Simulation summary

Within r²SCAN+rVV10 and r²SCAN, PrOI [P4/nmm] is found to have a mean longitudinal polar phonon of 34 meV.
Within HSE06 with spin–orbit coupling, free carriers (electrons) in SrAlGeF [P4/nmm] is found to have a highest power factor over relaxation time (300 K) of 3.7 ×10¹⁰ W/(m K² s), a highest power factor over relaxation time (600 K) of 14 ×10¹⁰ W/(m K² s) and a highest power factor over relaxation time (900 K) of 27 ×10¹⁰ W/(m K² s).
Within r2SCAN, RbRhF₅ [Imma] is found to have a nearest neighbours (Rh–F) of 1.89 Å and a nearest neighbours (Rb–F) of 2.81 Å.
A Co substitutional on Zn (Co(Zn)) in Sr₃ZnPtO₆ [R3̄c] was studied in r²SCAN with HSE06 band edges, where its transition level below conduction band (+2/+1) equals 4.22 eV, its transition level above valence band (+1/0) equals 0.97 eV, its transition level below conduction band (+1/0) equals 3.42 eV, its transition level above valence band (0/-1) equals 3.44 eV and its transition level below conduction band (0/-1) equals 0.95 eV.
Within HSE06, a MnAlF₅(001) slab [Cmcm] (terminated by half a plane of Mn over 2 F, from the bulk band edges) is found to have a surface ionization energy of 8.41 eV.
Within rev-vdW-DF2, AuS [P63/mmc] is found to have a density of states within about 0.2 eV of the Fermi level of 0.688 states/eV per atom, a mean Fermi velocity of 4.791 10⁵ m/s and an energy relative to the P21/c structure of 307.9 meV/atom.
W4Se5STe2 [P1] was studied in LDA (remark: doubtful: it includes the strain energy of another functional's geometry), where its formation energy equals -0.44 eV/atom.
Within r²SCAN+rVV10, SnBi [Fm3̄m] is found to have a volume of 30.9 Å³/atom.
Within r²SCAN+U, Fr₄CdNi₃F₁₂ [R3̄m] is found to have an electrons per atom (filled shells, Cd 4d) of 10, a band centre from the valence band top (filled shells, Cd 4d) of -5.88 eV, an electrons per atom (filled shells, Ni 3d) of 8.2, a band centre from the valence band top (filled shells, Ni 3d) of -1.66 eV, an electrons per atom (filled shells, F 2p) of 5.8 and a band centre from the valence band top (filled shells, F 2p) of -2.34 eV.
Within r2SCAN, LaRh₅SbP₂ [P4/mmm] is found to have an electrons per atom (filled shells, Sb 5s) of 1.5, a band centre from the Fermi level (filled shells, Sb 5s) of -10.76 eV, an electrons per atom (filled shells, Sb 5p) of 3.2, a band centre from the Fermi level (filled shells, Sb 5p) of -4.64 eV, an electrons per atom (filled shells, P 3p) of 3.4 and a band centre from the Fermi level (filled shells, P 3p) of -4.97 eV.
Within MACE-MPA-0 (machine-learned potential), In₄STe₅ [C2/m] (remark: without LO-TO splitting) is found to have a highest zone-center phonon of 210 cm-1.
Within r²SCAN+U, FeOF [Pmc21] is found to have a bulk over shear modulus of 2.31, a longitudinal sound speed of 7.17 km/s, a transverse sound speed of 3.76 km/s, a mean sound speed of 4.20 km/s, a Debye temperature of 563 K and a minimum lattice thermal conductivity of 1.7 W/(m K).
A Cl substitutional on O (Cl(O)) in ZrP₂O₇ [Pnnm] (Wyckoff site 8h, x = 0.2, y = 0.93, z = 0.27) was studied in HSE06 (remark: The perfect crystal gains by a distortion that a defect or a carrier set off in another calculation, so it is probably unstable at 0 K, and these numbers are for the undistorted form), where its transition level above valence band (+1/-1) equals 4.11 eV and its transition level below conduction band (+1/-1) equals 1.96 eV.
AlPbO3 [P-31m] was studied in r2SCAN, where its lowest optical phonon at the zone centre (negative if imaginary) equals 79.75 cm⁻¹, its mean lattice thermal conductivity at 300 K equals 11.64 W/(m K), its lattice thermal conductivity across the c axis at 300 K equals 13.83 W/(m K) and its mean lattice thermal conductivity at 300 K with a single isotope of each element equals 11.66 W/(m K).
Within HSE06, monoclinic NiWO₄ ((100) in-plane biaxial strain of +3%) (remark: not the ground state) is found to have a lowest optical phonon at the zone centre (negative if imaginary) of 82.64 cm⁻¹.
amorphous Ge31As14Se55 was studied in r²SCAN+rVV10 (remark: a learned potential made the glass; this method failed its lab check; its conductivities tend to be low), where its Allen-Feldman thermal conductivity (100 K) equals 0.149 W/(m K), its Allen-Feldman thermal conductivity (150 K) equals 0.160 W/(m K), its Allen-Feldman thermal conductivity (200 K) equals 0.164 W/(m K), its Allen-Feldman thermal conductivity (250 K) equals 0.167 W/(m K), its Allen-Feldman thermal conductivity (400 K) equals 0.169 W/(m K) and its Allen-Feldman thermal conductivity (500 K) equals 0.170 W/(m K).
Within r2SCAN, matlockite-type BaFI [P4/nmm] is found to have a lowest optical phonon at the zone centre (negative if imaginary) of 65.73 cm⁻¹, a mean lattice thermal conductivity at 300 K of 1.772 W/(m K), a lattice thermal conductivity across the c axis at 300 K of 2.085 W/(m K), a lattice thermal conductivity along the c axis at 300 K of 1.145 W/(m K) and a mean lattice thermal conductivity at 300 K with a single isotope of each element of 1.773 W/(m K).
K₂SnTe₃ [Cmce] was studied in DD-r²SCANH with spin-orbit coupling, where its excess of the least direct gap over the band gap by DD-r2SCANH equals 0.00 eV.
Within r2SCAN, Sc₂Ni₁₂P₇ [P6̄] is found to have a states at the Fermi level per eV per atom of its element (Sc 3d) of 0.58, a states at the Fermi level per eV per atom of its element (Ni 3d) of 0.58 and a states at the Fermi level per eV per atom of its element (P 3p) of 0.31.
SrHfN₂ [P4/nmm] (calculated at 300 K) was studied in r2SCAN, where its lattice thermal conductivity equals 6.5 W/(m K), its isotopically pure lattice thermal conductivity equals 6.5 W/(m K), its lattice thermal conductivity in 100 nm grains equals 5.0 W/(m K), its lattice thermal diffusivity equals 3.2 mm²/s, its isochoric heat capacity equals 2.02 MJ/(m³ K) and its heat capacity weighted anharmonic linewidth percent of frequency equals 2.2.
Within LDA, Hf₂Ag₇Au [Amm2] is found to have a density of states within about 0.4 eV of the Fermi level of 0.499 states/eV per atom and an energy of mixing from HfAu4 and HfAg4 in the I4/mmm structure of 14.23 meV/atom.
Ti₂AlSn [P4/mmm] was studied in r2SCAN, where its mean Bader charge (Ti) equals 0.81 e, its mean Bader charge (Al) equals -0.06 e and its mean Bader charge (Sn) equals -1.56 e.
YPtSi₂ [Immm] was studied in r2SCAN, where its elastic constant (C44) equals 97.2 GPa, its elastic constant (C55) equals 58.9 GPa and its elastic constant (C66) equals 76.9 GPa.
Within r²SCAN with spin–orbit coupling, InSeF [C2/m] is found to have a undoped Seebeck coefficient (900 K) of -384 μV/K.
Within r2SCAN, Sc₂Ni₂Au [P4/mbm] is found to have an absorption of a small sphere in water (400 to 700 nm) of 17 μm²/μm³ and an absorption of a small sphere in water (700 to 1350 nm) of 5.6 μm²/μm³.
KNO₃-III was studied in r2SCAN, where its static dielectric constant equals 4.4. Experiment gives KNO3 (Pnma) a static permittivity of 4.37 (powder, 293 K, radio-frequency dielectric measurement).
Ge on Si's site next to interstitial N in diamond cubic Si [Fd-3m] was studied in HSE06, where its binding energy (positive if they attract) (Ge_Si(0) + N_i(+1) → Ge_Si–N_i(+1)) equals 0.10 eV, its binding energy (positive if they attract) (Ge_Si(0) + N_i(0) → Ge_Si–N_i(0)) equals 0.09 eV and its binding energy (positive if they attract) (Ge_Si(0) + N_i(-1) → Ge_Si–N_i(-1)) equals 0.02 eV.
Within r²SCAN+rVV10, C20H16Br2 [P-1] is found to have a hole mass (at 9° from a) of 3.4 m_e, a hole mass (at 20° from the normal to the ab plane) of 6.2 m_e and a hole mass (at 12° from the normal to the ac plane) of 16 m_e.
A C substitutional on O (C(O)) in LiTaO₃ [Pnma] (8d site (0.2, 0.6, 0.71), growth conditions most favorable to the defect) was studied in r²SCAN with HSE06 band edges, where its formation energy with Fermi level at valence band top (charge +4) equals -6.96 eV, its formation energy with Fermi level at valence band top (charge +2) equals -1.13 eV, its formation energy with Fermi level at valence band top (charge +1) equals 2.05 eV, its formation energy with Fermi level at valence band top (charge -1) equals 7.31 eV and its formation energy with Fermi level at valence band top (charge -2) equals 10.41 eV.
BaFe(PO₄)(OH) [P2₁2₁2₁] was studied in r²SCAN+U shifted to the HSE06 gap, where its refractive index at 589 nm (along a) equals 1.77, its refractive index at 589 nm (along b) equals 1.77 and its refractive index at 589 nm (along c) equals 1.78.
Within r²SCAN+D3(BJ), a freestanding sheet of CaC₁₂ [P6/mmm] (thickness of 3 layers) is found to have a cleavage energy of 0.40 J/m2.
Within r²SCAN+rVV10 with HSE06 band edges, the H self-interstitial (Hᵢ) in CsSbH₂Cl₈ [P1̄] is found to have a zero phonon line (hole capture at charge 0) of 2.15 eV, a relaxation energy (hole capture at charge 0) of 1.16 eV, an emission peak if radiative (hole capture at charge 0) of 0.98 eV and an emission width at 300 K (hole capture at charge 0) of 0.62 eV.